Simulation summary

Compound & Symmetry & Method & Result & observed \\
\hline
GeO$_2$ & C2 & r2SCAN shifted to the HSE06 gap & refractive index at 589 nm (at 37° from a) 1.59; refractive index at 589 nm (along b) 1.61; refractive index at 589 nm (at 41° from c) 1.61 & GeO2 (P3221): refractive index 1.695 (single crystal, at 589 nm, in the basal plane, polarizing microscope) \\
Sc$_4$Se$_9$Y$_2$ & P-3c1 & r2SCAN+rVV10 shifted to the HSE06 gap & refractive index at 589 nm (across c) 3.03; refractive index at 589 nm (along c) 3.10 & - \\
Cs$_3$F$_8$Re & P6$_3$mc & r2SCAN shifted to the HSE06 gap & refractive index at 589 nm (across c) 1.56; refractive index at 589 nm (along c) 1.57 & - \\
BaDy$_2$MnO$_5$ & Pnma & r2SCAN+U shifted to the HSE06 gap & refractive index at 589 nm (along a) 2.06; refractive index at 589 nm (along b) 2.04; refractive index at 589 nm (along c) 2.07 & - \\
Na2Li2PtO4 & C2/m & r2SCAN shifted to the HSE06 gap & refractive index at 589 nm (at 11° from c) 1.96; refractive index at 589 nm (at 16° from a) 2.09; refractive index at 589 nm (along b) 2.17 & - \\